DFT (r2SCAN) gives KBe2B3O7 in C2/c a K RMS displacement per axis at 0 K of 0.059 angstrom, a Be RMS displacement per axis at 0 K of 0.060 angstrom, a B RMS displacement per axis at 0 K of 0.054 angstrom and an O RMS displacement per axis at 0 K of 0.059 angstrom. DFT (r2SCAN) predicts that hexagonal La₂YCu₆ in P6/mmm, #191 has a hyperbolic bandwidth of 0.00 eV and an average imaginary part of the interband relative permittivity (800–2500 nm) of 45. DFT (r2SCAN) gives AgZnScF6 in P-31c an energy offset between the first and second valence bands of 0.00 eV. r2SCAN + SOC predicts that hole carriers in trigonal IrSF in P3m1, #156 (remark: The undoped crystal's own electrons and holes change the coefficient by 10 μV/K or more up to 10¹⁸ per cm³ at 900 K, and the second set's often at heavier doping and lower temperature too. Those values hang on the gap, and on giving electrons and holes the same relaxation time. r2SCAN usually makes a gap too narrow. HSE06 gives these bands a gap of 1.90 eV) has a Seebeck coefficient α for a doping density of 1e+18/cm³ at 900 K of 561 μV K⁻¹, a Seebeck coefficient α for a doping density of 1e+19/cm³ at 900 K of 492 μV K⁻¹, a Seebeck coefficient α for a doping density of 1e+20/cm³ at 900 K of 299 μV K⁻¹ and a Seebeck coefficient α for a doping density of 1e+21/cm³ at 900 K of 134 μV K⁻¹. r2SCAN+rVV10 gives monoclinic HgReO₄ in P2₁/c, #14 a calculated smallest direct gap including spin–orbit coupling (SOC) of 2.91 eV. DFT (r2SCAN) predicts that tetragonal La₃Co₂B₂N₃ in I4/mmm, #139 has an electric field gradient (EFG) V_zz at cobalt nuclei of 4.54 ×10²¹ V/m², a quadrupole asymmetry parameter for cobalt of 0.00, a modulus of the cobalt nuclear quadrupole coupling e²Qq/h of 46.2 MHz, a Co NQR frequency ν_NQR (highest line) of 9.89 MHz, an electric field gradient (EFG) V_zz at boron nuclei of -1.18 ×10²¹ V/m² and a quadrupole asymmetry parameter for boron of 0.00. DFT (r2SCAN) predicts that orthorhombic BaAu₃In in Cmcm, #63 has an occupation n_5p per In atom of 1.9 and an occupied In 5p band centre relative to E_F of -3.59 eV. DFT (r2SCAN) predicts that LaNiSi2 in Cmcm has an average on-site harmonic force constant for lanthanum of 138 N/m, an average on-site harmonic force constant for nickel of 135 N/m and an average on-site harmonic force constant for silicon of 122 N/m. DFT (r2SCAN) gives orthorhombic Ca₂MnAs₂ in Ibam, #72 an average vibrational frequency of the calcium atoms of 162 cm^-1, an average vibrational frequency of the manganese atoms of 183 cm^-1 and an average vibrational frequency of the arsenic atoms of 141 cm^-1. r2SCAN+rVV10 predicts that monoclinic C₁₇H₁₆ClCuN₃O₂ in P2₁, #4 has a m(Cu) of 0.63 μB and a m(Cl) of 0.07 μB. PBEsol+DMFT predicts that tetragonal Ti₂TaPb in P4/mmm, #123 has a maximum long-time d-shell magnetic moment in the paramagnetic phase of 0.115 μB, a max. instantaneous d moment of 1.641 μB and a m*/m_band of 1.133. r2SCAN+rVV10 predicts that C3H11ClNOP in P-1 has an electron effective mass along an axis tilted 18 degrees from [101] of 0.53 m_e, an electron effective mass m* along a direction tilted 23° from the reciprocal axis a* of 0.69 m_e and an electron effective mass at 16° from the b axis of 0.99 m_e. r2SCAN + SOC gives tetragonal Fe₂Rh₄GaAl in P4/mmm, #123 a magnetocrystalline anisotropy energy per unit volume of -0.080 MJ/m³, a magnetic anisotropy energy (MAE) of -0.027 meV per magnetic atom and a total spin magnetisation (μ₀M_spin) of 0.99 T. r2SCAN+rVV10 predicts that P6/mmm BaAg5(11-21) on Fm-3m SrO(100) (remark: this method failed a lab check: work of separation) has a W_sep of 0.770 J/m^2. DFT (r2SCAN) predicts that tetragonal Sc₃Cd₂In in P4/mmm, #123 (under biaxial strain of +2.4% in the (100) plane) has a density of electronic states g(E) within roughly 0.2 eV on either side of the Fermi level of 0.854 states/eV per atom, a total energy per atom referenced to zero strain of 4.885 meV atom⁻¹ and a half-trace of the in-plane stress tensor (compression negative) of 1.587 GPa. DFT (r2SCAN) predicts that benitoite-type BaZrSi₃O₉ (evaluated at temperature T = 600 K) has a lattice thermal conductivity along the a axis within a single 100 nm grain of 1.3 W/(m K), an intragrain lattice thermal conductivity along b for a grain size of 100 nm of 1.3 W/(m K) and an intragrain lattice thermal conductivity along c for a grain size of 100 nm of 1.9 W/(m K). DFT (r2SCAN) gives cubic CaY₁₂Co₆ in Im3̄, #204 (remark: metallic, and in good metals electrons carry most of the heat) a K/μ of 1.95, a longitudinal sound velocity v_L of 3.71 km s⁻¹, a shear-wave speed c_s of 2.05 km s⁻¹, a Debye sound velocity v_D of 2.28 km s⁻¹, a Debye temperature of 230 K and a κ_ph,min of 0.50 W/(m K). RPBE gives the (100) surface of Cu3TaTe4 in P-43m a RPBE E_ads(CO₂, molecular) of -0.09 eV. DFT (r2SCAN) predicts that orthorhombic La₂YAl₃ in Cmmm, #65 has an unscreened free-electron (Drude) plasma energy of 3.22 eV, a minimum Drude plasma frequency over polarization directions of 3.04 eV, a lowest plasmon excitation energy of 12.46 eV, a plasmonic quality factor −ε_1/ε_2 at 633 nm of 0.30, a total solar absorptance of an opaque surface of 39 % and a visible transmittance T_vis at a film thickness of 10 nm of 19 %. DFT (r2SCAN) gives monoclinic Cr₅SnSe₈ in Cm, #8 a calculated band gap with SOC of 0.00 eV. DFT (r2SCAN) predicts that rhombohedral Cu₈Se₃S₃ in R3̄m, #166 has an optical reflectivity R at 450 nm of 26 %, an optical reflectivity R at 550 nm of 17 %, an optical reflectivity R at 633 nm of 6 % and an optical reflectivity R at 650 nm of 10 %. HSE06+BSE gives tetragonal SrCaF₄ in P4/mmm, #123 (3:3 superlattice) a real part of the complex refractive index at 589 nm with excitonic effects of 1.572. DFT (r2SCAN) predicts that Ba3InGe in C2/m has an electric field gradient (EFG) V_zz at indium nuclei of -12.8 ×10²¹ V/m², a quadrupole asymmetry parameter for indium of 0.28, a modulus of the indium nuclear quadrupole coupling e²Qq/h of 239 MHz, an In NQR frequency ν_NQR (highest line) of 39.7 MHz, an electric field gradient (EFG) V_zz at germanium nuclei of 6.43 ×10²¹ V/m² and a quadrupole asymmetry parameter for germanium of 0.06. In experiments on Tl2CdSnSe4 (I-42m), the band gap is 1.39 eV (optical). revPBE+D3 predicts that tetragonal Tl₂CdSnSe₄ in I4̄2m, #121 has a calculated band gap of 0.6 eV.